At the PET-OMAD-S (machine-learned potential) level, B2 ScIr shows a mean linear thermal expansion coefficient at 300 K of 8.532 10⁻⁶/K, a mean Grüneisen parameter at 300 K of 1.769, a heat capacity at constant pressure at 300 K of 47.08 J/(mol K) and an entropy at 298.15 K of 63.72 J/(mol K).
At the r2SCAN level, NbWZn4 in F-43m shows an energy above hull of 49 meV/atom, a cohesive energy of 3.47 eV/atom, a states at Fermi level of 0.38 per eV per atom, an unenhanced Sommerfeld coefficient of 5.40 mJ/(mol K²), a density of 10.56 g/cm³ and a formation energy with spin-orbit coupling of -0.083 eV/atom.
At the r2SCAN level, CaRuAsF in P4/nmm shows an energy above hull of 0.0 meV/atom, a cohesive energy of 5.10 eV/atom, a states at Fermi level of 0.22 per eV per atom, an unenhanced Sommerfeld coefficient of 2.12 mJ/(mol K²) and a density of 5.88 g/cm³.
At the r2SCAN+rVV10 level, amorphous Si37Ti32Nb31 oxide (remark: a learned potential made the glass) shows a vibrational entropy at 300 K of 2.06 k_B per atom and a zero-point energy of 84.3 meV/atom.
At the r2SCAN level, Mn2Al3 in P4_132 shows a vibrational entropy (50 K) of 4.5 J/(mol K), a vibrational entropy (100 K) of 27.0 J/(mol K), a vibrational entropy (200 K) of 80.5 J/(mol K), a vibrational entropy (298 K) of 122.5 J/(mol K), a vibrational entropy (600 K) of 204.5 J/(mol K) and a vibrational entropy (1000 K) of 267.0 J/(mol K).
According to PBEsol+DMFT, CoPtNiAl3 in P4mm has an electronic heat capacity coefficient γ of 6.234 mJ/(mol K²).
According to r2SCAN, Ca2Pt3AgZn4 in P-4m2 has an energy above hull of 47 meV/atom, a cohesive energy of 3.65 eV/atom, a states at Fermi level of 0.34 per eV per atom, an unenhanced Sommerfeld coefficient of 8.1 mJ/(mol K²), a density of 9.21 g/cm³ and a formation energy with spin-orbit coupling of -0.625 eV/atom.
At the r2SCAN level, Ta2Ru3Al in P4/mmm shows an energy above hull of 91 meV/atom, a cohesive energy of 7.01 eV/atom, a states at Fermi level of 0.59 per eV per atom, an unenhanced Sommerfeld coefficient of 8.28 mJ/(mol K²), a density of 12.82 g/cm³ and a formation energy with spin-orbit coupling of -0.613 eV/atom.
At the r2SCAN level, Y2Pd4Zn5 in Fmmm shows an energy above hull of 54 meV/atom, a cohesive energy of 3.55 eV/atom, a states at Fermi level of 0.48 per eV per atom, an unenhanced Sommerfeld coefficient of 12.4 mJ/(mol K²) and a density of 7.89 g/cm³.
According to PBEsol+DMFT, the (001) facet of IrCo in I4_1/amd (slab thickness = 7.4 Å) has an electronic heat capacity coefficient γ of 16.662 mJ/(mol K²).
According to r2SCAN, CaPd2SnSb in P4/nmm has an energy above hull of 53 meV/atom, a cohesive energy of 3.97 eV/atom, a states at Fermi level of 0.48 per eV per atom, an unenhanced Sommerfeld coefficient of 5.65 mJ/(mol K²), a density of 7.39 g/cm³ and a formation energy with spin-orbit coupling of -0.751 eV/atom.
According to r2SCAN, Y2RhIn in P4/mmm has an energy above hull of 44 meV/atom, a cohesive energy of 4.76 eV/atom, a states at Fermi level of 0.55 per eV per atom, an unenhanced Sommerfeld coefficient of 5.16 mJ/(mol K²) and a density of 7.03 g/cm³.
According to r2SCAN, TaCrPt2 in P4/mmm has an energy above hull of 89 meV/atom, a cohesive energy of 6.22 eV/atom, a states at Fermi level of 0.92 per eV per atom, an unenhanced Sommerfeld coefficient of 8.64 mJ/(mol K²), a density of 17.09 g/cm³ and a formation energy with spin-orbit coupling of -0.522 eV/atom.
According to r2SCAN, Ba2ScO4 in I4/mmm has an energy above hull of 57 meV/atom, a cohesive energy of 5.78 eV/atom, a states at Fermi level of 0.62 per eV per atom, an unenhanced Sommerfeld coefficient of 10.29 mJ/(mol K²) and a density of 5.48 g/cm³.
At the r2SCAN level, La3Ni2Si2 in Immm shows an energy above hull of 48 meV/atom, a cohesive energy of 4.98 eV/atom, a states at Fermi level of 0.79 per eV per atom, an unenhanced Sommerfeld coefficient of 13.02 mJ/(mol K²) and a density of 6.06 g/cm³.
According to r2SCAN, harmonic, at constant volume, Ta4GeSi7 in P3212 has a harmonic heat capacity at 298 K by r2SCAN of 263 J/(mol K).
At the r2SCAN level, MgCdO2 in R-3m shows an entropy at 298.15 K of 82.40 J/(mol K).
According to r2SCAN+U, LaNiO3 in R-3c has an energy above hull of 0.0 meV/atom, a states at Fermi level of 0.13 per eV per atom, an unenhanced Sommerfeld coefficient of 1.55 mJ/(mol K²) and a density of 7.16 g/cm³. When LaNiO3 (R-3c) is measured, the Sommerfeld coefficient is 11.7 mJ/(mol K²) (on a single crystal) and the density is 7.219 g/cm³ (rhombohedral).
At the r2SCAN+rVV10 level, Cs4NaNp3Se8 in R-3m shows a cohesive energy of 4.18 eV/atom, a states at Fermi level of 0.31 per eV per atom, an unenhanced Sommerfeld coefficient of 11.7 mJ/(mol K²), a density of 5.95 g/cm³ and a formation energy with spin-orbit coupling of -1.626 eV/atom.
According to r2SCAN, Y3Rh9Sn3P2 in P-62m has an energy above hull of 0.0 meV/atom, a cohesive energy of 5.49 eV/atom, a states at Fermi level of 0.40 per eV per atom, an unenhanced Sommerfeld coefficient of 16.0 mJ/(mol K²), a density of 9.37 g/cm³ and a formation energy with spin-orbit coupling of -0.910 eV/atom.
At the r2SCAN level, BaYMg2 in P4/mmm shows an energy above hull of 44 meV/atom, a cohesive energy of 2.44 eV/atom, a states at Fermi level of 0.86 per eV per atom, an unenhanced Sommerfeld coefficient of 8.16 mJ/(mol K²) and a density of 3.37 g/cm³.
At the r2SCAN level, La3RhAg in P-1 shows an energy above hull of 39 meV/atom, a cohesive energy of 4.46 eV/atom, a states at Fermi level of 0.94 per eV per atom, an unenhanced Sommerfeld coefficient of 11.05 mJ/(mol K²) and a density of 7.12 g/cm³.
At the r2SCAN level, melt-quenched amorphous Cu23Mo58Zr19 (remark: a learned potential made the glass) shows a vibrational entropy at 300 K of 4.20 k_B per atom and a zero-point energy of 29.5 meV/atom.
At the PBEsol+DMFT level, Cr3Si in Pm-3n (-2% biaxial strain in the (111) plane) shows an electronic heat capacity coefficient γ of 7.660 mJ/(mol K²).